Calculated properties

[DFT-r2SCAN] LaPd2In2 (P21/m, monoclinic) (remark: metallic, and in good metals electrons carry most of the heat): electronic part of the thermal conductivity at room temperature derived from the electrical resistivity via the W–F law = 15 W/(m K), Pugh's ductility index (B/G) = 6.35, vl = 3.60 km s⁻¹, sound velocity vT (shear mode) = 1.30 km s⁻¹, vm = 1.47 km s⁻¹, Debye temp. = 154 K, minimum lattice thermal conductivity κ_min = 0.43 W/(m K)
[DFT-r2SCAN] Ba2PtIn3 (Cm, monoclinic) (remark: metallic, and in good metals electrons carry most of the heat): electronic contribution to the thermal conductivity (WF law, PBEsol, 300 K) = 12 W/(m K), Pugh's ductility index (B/G) = 2.41, vl = 2.82 km s⁻¹, sound velocity vT (shear mode) = 1.46 km s⁻¹, vm = 1.63 km s⁻¹, Debye temp. = 155 K, minimum lattice thermal conductivity κ_min = 0.33 W/(m K)
[DFT-r2SCAN] MgPd2Sb (Fm-3m, cubic) (remark: metallic, and in good metals electrons carry most of the heat): electronic part of the thermal conductivity at room temperature derived from the electrical resistivity via the W–F law = 25 W/(m K), Pugh's ductility index (B/G) = 3.87, vl = 4.28 km s⁻¹, sound velocity vT (shear mode) = 1.87 km s⁻¹, vm = 2.12 km s⁻¹, Debye temp. = 245 K, minimum lattice thermal conductivity κ_min = 0.67 W/(m K); vs experiment: Debye temperature = 250 K (polycrystal, calorimetric, T³ term of heat capacity below 3 K)
[DFT-r2SCAN] LaPtSiN (P4/nmm) (remark: metallic, and in good metals electrons carry most of the heat): electronic part of the thermal conductivity at room temperature derived from the electrical resistivity via the W–F law = 20 W/(m K), Pugh's ductility index (B/G) = 2.45, vl = 5.05 km s⁻¹, sound velocity vT (shear mode) = 2.60 km s⁻¹, vm = 2.91 km s⁻¹, Debye temp. = 338 K, minimum lattice thermal conductivity κ_min = 0.87 W/(m K)
[DFT-r2SCAN] YHfCu4 (P4/mmm, tetragonal) (remark: metallic, and in good metals electrons carry most of the heat): electronic part of the thermal conductivity at room temperature derived from the electrical resistivity via the W–F law = 32 W/(m K), Pugh's ductility index (B/G) = 2.66, vl = 4.36 km s⁻¹, sound velocity vT (shear mode) = 2.18 km s⁻¹, vm = 2.45 km s⁻¹, Debye temp. = 289 K, minimum lattice thermal conductivity κ_min = 0.76 W/(m K)
[DFT-r2SCAN] D1a WNi4, at 300 K (remark: metallic, and in good metals electrons carry most of the heat; the lattice part leaves out scattering by electrons, so may be too high): electronic part of the thermal conductivity at room temperature derived from the electrical resistivity via the W–F law = 28 W/(m K), a-axis phonon thermal conductivity κph = 11 W/(m K), phonon thermal conductivity along b = 11 W/(m K), LTC along the c-axis = 12 W/(m K)
[DFT-r2SCAN] La4Ni3Ir (Pmm2, orthorhombic) (remark: metallic, and in good metals electrons carry most of the heat): electronic part of the thermal conductivity at room temperature derived from the electrical resistivity via the W–F law = 17 W/(m K), Pugh's ductility index (B/G) = 4.16, vl = 3.17 km s⁻¹, sound velocity vT (shear mode) = 1.35 km s⁻¹, vm = 1.53 km s⁻¹, Debye temp. = 160 K, minimum lattice thermal conductivity κ_min = 0.40 W/(m K)
[DFT-r2SCAN] C15 TiCr2, at 300 K (remark: metallic, and in good metals electrons carry most of the heat; the lattice part leaves out scattering by electrons, so may be too high): electronic part of the thermal conductivity at room temperature derived from the electrical resistivity via the W–F law = 52 W/(m K), lattice contribution to the thermal conductivity = 110 W/(m K), κL (isotopically pure) = 140 W/(m K), lattice thermal conductivity including grain-boundary scattering (100 nm grains) = 51 W/(m K), thermal diffusivity due to phonons = 38 mm²/s, volumetric heat capacity at constant volume = 2.78 MJ/(m³ K), heat-capacity-weighted anharmonic linewidth (% of frequency) = 0.087